H has an electron affinity of 0.75 eV. He has no positive electron affinity: its atomic anion is unbound.